{"compound": "Ta4SiTe4", "space_group": "P4/mcc", "method": "r2SCAN+rVV10", "mean atomic volume [Å3/atom]": 29.6, "expt.": "Ta4SiTe4 (Pbam): volume 25.67 Å³/atom (diffraction)"}
{"compound": "Ru3Be", "space_group": "Cmcm", "method": "r²SCAN", "mean atomic volume [Å3/atom]": 12.0}
{"compound": "Ti2HfC3", "space_group": "I4/mmm", "method": "r²SCAN", "mean atomic volume [Å3/atom]": 11.0}
{"compound": "TaAl", "space_group": "P4/mmm", "method": "optB88-vdW", "mean atomic volume [Å3/atom]": 16.9}
{"compound": "KSrAs", "space_group": "P4/nmm", "method": "r2SCAN+rVV10", "mean atomic volume [Å3/atom]": 37.4}
{"compound": "Gd2Mo2C3", "space_group": "C2/m", "method": "r²SCAN", "mean atomic volume [Å3/atom]": 15.1, "expt.": "volume 15.07 Å³/atom (293 K, diffraction)"}
{"compound": "KGaTe2", "space_group": "I4/mcm", "method": "r2SCAN+rVV10", "mean atomic volume [Å3/atom]": 31.5}
{"compound": "Ru2Ge3", "space_group": "I4/mmm", "method": "GGA-PBEsol", "mean atomic volume [Å3/atom]": 14.3, "expt.": "Ru2Ge3 (Pbcn): volume 15.11 Å³/atom (diffraction)"}
{"compound": "RbFeCoH6", "space_group": "P3m1", "method": "r²SCAN", "mean atomic volume [Å3/atom]": 15.8}
{"compound": "Au2HfIn", "space_group": "Fm-3m", "method": "GGA-PBE", "mean atomic volume [Å3/atom]": 19.6, "expt.": "volume 17.28 Å³/atom (diffraction)"}
{"compound": "B2 LuAu", "space_group": "Pm-3m", "method": "GGA-PBEsol", "mean atomic volume [Å3/atom]": 21.0, "expt.": "volume 21.35 Å³/atom (diffraction)"}
{"compound": "D022 TiAl3", "space_group": "I4/mmm", "method": "AM05", "mean atomic volume [Å3/atom]": 15.5}
{"compound": "LiSr2Mg7P2", "space_group": "P4/nmm", "method": "r²SCAN", "mean atomic volume [Å3/atom]": 22.7}
{"compound": "cubic RbBH4", "space_group": "F-43m", "method": "r²SCAN", "mean atomic volume [Å3/atom]": 13.9}
{"compound": "antiperovskite Lu3InN", "space_group": "Pm-3m", "method": "GGA-PBEsol", "mean atomic volume [Å3/atom]": 19.7, "expt.": "volume 20.39 Å³/atom (diffraction)"}
{"compound": "antifluorite Mg2Pb", "method": "TPSS", "mean atomic volume [Å3/atom]": 27.1, "expt.": "volume 26.62 Å³/atom (diffraction)"}
{"compound": "SrGeSe2", "space_group": "P2_1/c", "method": "r2SCAN+rVV10", "mean atomic volume [Å3/atom]": 27.4}
{"compound": "CaF2-type NiSi2", "method": "CHGNet 0.3.0 (machine-learned potential)", "mean atomic volume [Å3/atom]": 13.1, "expt.": "volume 13.17 Å³/atom (diffraction)"}
{"compound": "KCu2TaSe4", "space_group": "Ama2", "method": "r2SCAN+rVV10", "mean atomic volume [Å3/atom]": 25.3, "expt.": "volume 25.52 Å³/atom (diffraction)"}
{"compound": "Li3PdH4", "space_group": "P-3m1", "method": "GGA-PBEsol", "mean atomic volume [Å3/atom]": 8.2}
{"compound": "Be2SiC2", "space_group": "P4_2/nmc", "method": "r²SCAN", "mean atomic volume [Å3/atom]": 8.2}
{"compound": "Pd2AgSn", "space_group": "P-6m2", "method": "GGA-PBEsol", "mean atomic volume [Å3/atom]": 19.0}
{"compound": "CsCl-type MgPd", "space_group": "Pm-3m", "system": "+1% biaxial strain in the (001) plane", "method": "RPBE", "mean atomic volume [Å3/atom]": 16.5, "expt.": "unstrained MgPd (Pm-3m): volume 15.19 Å³/atom (diffraction)"}
{"compound": "WTa3", "space_group": "P4/mmm", "method": "PW91", "mean atomic volume [Å3/atom]": 17.7}
{"compound": "In2AlP3", "space_group": "I-4m2", "method": "GGA-PBEsol", "mean atomic volume [Å3/atom]": 23.6}
{"compound": "cubic BaF2", "space_group": "Fm-3m", "method": "GGA-PBEsol", "mean atomic volume [Å3/atom]": 19.5, "expt.": "volume 19.86 Å³/atom (diffraction)"}
{"compound": "LiVO2F2", "space_group": "I4_1md", "method": "r2SCAN+rVV10", "mean atomic volume [Å3/atom]": 9.8}
{"compound": "NaBeP", "space_group": "P63/mmc", "method": "r²SCAN", "mean atomic volume [Å3/atom]": 17.1}
{"compound": "HfSiC2", "space_group": "R3m", "method": "GGA-PBEsol", "mean atomic volume [Å3/atom]": 13.0}
{"compound": "Ag2BrCl", "space_group": "P4/mmm", "method": "GFN1-xTB (tight binding)", "mean atomic volume [Å3/atom]": 23.5}
{"compound": "ZnO", "system": "-0.8% isotropic strain within the (0001) plane", "method": "GGA-PBEsol", "mean atomic volume [Å3/atom]": 11.8, "expt.": "unstrained ZnO (P63mc): volume 11.90 Å³/atom (298 K, diffraction)"}
{"compound": "α-Mg3Sb2", "system": "2 GPa", "method": "PET-OMAD-S (machine-learned potential)", "mean atomic volume [Å3/atom]": 24.6, "expt.": "Mg3Sb2 (P-3m1) at ambient pressure: volume 26.18 Å³/atom (diffraction)"}